formula & space group & method & remark & volume [Å³ per atom] & measured \\
\hline
trigonal BaSb₂O₆ & P3̄1m, No. 162 & LDA & - & 15.2 & volume 15.59 Å³/atom (294 K, diffraction) \\
Ba2SbBr & R-3m & r2SCAN & doubtful: two programs disagree under PBEsol & 42.7 & - \\
Ti5Co6Zn & Immm & r2SCAN & - & 13.0 & - \\
NaTaO3 & Cmmm & HSE06 & - & 12.8 & NaTaO3 (Pnma): volume 11.74 Å³/atom (diffraction) \\